formula; symmetry; system; theory; remark; result; experiment
TiCrAs; P-62m; -; r2SCAN; -; net magnetic moment μ 0.70 μ_B/atom; -
CaAlNbO5; C2/c; -; r²SCAN+rVV10; -; computed Eg^dir 3.81 eV; -
ScBiSSeTe; -; 2D form; r2SCAN; doubtful; IP 5.77 eV; -
carbon; R-3m; pressure: 4 GPa; GFN1-xTB (tight binding); -; V/N 7.9 Å³/atom; C (Fd-3m) at ambient pressure: volume 5.67 Å³/atom (293 K, diffraction)
CdAg; Pm-3m; -; PBEsol; -; "density of electronic states g(E) within roughly 0.2 eV on either side of the Fermi level 0.249 states/eV per atom; avg. Fermi velocity vF 14.65 10⁵ m/s; polycrystalline shear modulus in the Voigt-Reuss-Hill approximation 21.43 GPa; VRH Young's modulus 60.03 GPa; elastic stiffness coefficient c11 103.9 GPa; elastic stiffness coefficient c12 98.48 GPa"; -
YBiO2Cl2; P4mm; -; r²SCAN+rVV10; -; "D_calc 6.35 g/cm^3; energy of cohesion 5.05 eV/atom"; -
CsLiMn2P2; P4/nmm; -; r²SCAN+rVV10; -; formation energy -0.71 eV/atom; -
Na3LaAl2P4; Cm; -; r2SCAN; -; "D_calc 2.83 g/cm^3; energy above the lowest-energy combination of other phases 61 meV per atom; energy of cohesion 3.63 eV/atom"; -
BeGeAs2; I-42d; -; r2SCAN; -; bulk modulus B0 77 GPa; -
Li3FeP2; Pn-3m; -; r2SCAN; -; V/N 14.9 Å³/atom; -
LiNi2Si; Fm-3m; -; LDA; -; "density of electronic states g(E) within roughly 0.2 eV on either side of the Fermi level 0.563 states/eV per atom; avg. Fermi velocity vF 5.277 10⁵ m/s"; -
PtCu3; Pm-3m; (111) plane strained biaxially by +0.75%; MEAM (force field); without LO-TO splitting; maximum zone-center phonon frequency (no LO-TO splitting) 198 cm-1; -